CuSn$_{4}$ in Ccce, uniaxial strain ε = -1% along [010] by DFT-PBEsol => lattice constant a 6.303 Å, lattice constant b 11.70 Å, lattice constant c 6.299 Å, density 7.698 g/cm³, mean distance to the nearest neighbour 2.751 Å, shortest distance from Cu to its first shell of neighbours 2.751 Å
MgCd2Zn3Se6 in Cm by DFT (r2SCAN) => lattice constant a 15.44 Å, lattice constant b 4.130 Å, lattice constant c 9.860 Å
Mo2RhNi in Pmmm by DFT (r2SCAN) => lattice constant a 2.686 Å, lattice constant b 3.861 Å, lattice constant c 5.302 Å, density 10.68 g/cm³, mean distance to the nearest neighbour 2.612 Å
L10 PtFe in P4/mmm, +1.6% biaxial strain in the (001) plane by DFT-PBEsol (remark: not the ground state) => lattice constant a 2.746 Å, lattice constant c 3.590 Å, density 15.39 g/cm³, mean distance to the nearest neighbour 2.644 Å, shortest distance from Fe to its first shell of neighbours 2.644 Å, longest distance from Fe to its first shell of neighbours 2.746 Å [measured: unstrained PtFe (tetragonal, P4/mmm): a = 2.72, c = 3.72 Å (primitive tetragonal cell, X-ray powder diffraction); unstrained PtFe (tetraferroplatinum, tetragonal, P4/mmm): density = 15.16 g/cm³]
PtCoO$_{2}$ in R-3m, substitutional zinc on the cobalt site ($\mathrm{Zn_{Co}}$), sublattice concentration 1/7 by DFT (r2SCAN) => lattice constant a 2.831 Å, lattice constant c 17.92 Å, mean distance from the doped site to its 6 nearest neighbours 2.001 Å, change in volume per atom 1.372 %
Pt$_{2}$AuCu$_{9}$ in P4/mmm by DFT (r2SCAN) => lattice constant a 3.707 Å, lattice constant c 11.06 Å
ordered Mg$_{0.5}$Hg$_{0.5}$Te in P3m1, at a pressure of 2 GPa by DFT (r2SCAN) => lattice constant a 4.545 Å, lattice constant c 7.399 Å, density 6.022 g/cm³, mean distance to the nearest neighbour 2.769 Å, shortest distance from Hg to its first shell of neighbours 2.805 Å, longest distance from Hg to its first shell of neighbours 2.810 Å
BaPdInSn2 in I4mm by DFT (r2SCAN) => lattice constant a 4.901 Å, lattice constant c 11.35 Å, density 7.261 g/cm³, mean distance to the nearest neighbour 2.875 Å
YInAl$_{4}$N$_{6}$ in Cm by DFT (r2SCAN) => lattice constant a 5.695 Å, lattice constant b 9.943 Å, lattice constant c 5.146 Å
olivine dimagnesium silicate by HSE06+D3 => lattice constant a 10.069 Å, lattice constant b 5.916 Å, lattice constant c 4.717 Å [measured: a = 10.18, b = 5.976, c = 4.746 Å (77 K, diffraction, on the paper's own axes)]
farringtonite Mg3(PO4)2 in P21/c by hybrid DFT (HSE06) => lattice constant a 5.077 Å, lattice constant b 8.245 Å, lattice constant c 8.860 Å, cell angle β 120.45 degrees [measured: a = 5.07 Å (Weissenberg photographs, on the paper's own axes)]
Li$_{4}$AgBr$_{5}$ in R3m by DFT (r2SCAN) => lattice constant a 4.181 Å, lattice constant c 51.69 Å, density 3.407 g/cm³, mean distance to the nearest neighbour 2.542 Å
gallium bromide in P2$_{1}$/c by optB86b-vdW => lattice constant a 8.855 Å, lattice constant b 5.536 Å, lattice constant c 10.922 Å, cell angle β 107.67 degrees
rock-salt TaC in Fm-3m, Zr substituting for Ta, 1 in 27 by DFT (r2SCAN) => lattice constant a 4.470 Å, mean distance from the doped site to its 6 nearest neighbours 2.281 Å, change in volume per atom 0.543 %
Ni$_{2}$MnGa in Fm-3m by DFT (r2SCAN) => lattice constant a 5.770 Å [measured: a = 5.83 Å (L2_1 Heusler)]
Ba$_{6}$IrPt$_{2}$ in R-3, substitutional yttrium on the barium site ($\mathrm{Y_{Ba}}$), sublattice concentration 1/24 by DFT (r2SCAN) => lattice constant a 7.812 Å, lattice constant c 22.30 Å, mean distance from the doped site to its 3 nearest neighbours 2.760 Å, change in volume per atom -1.691 %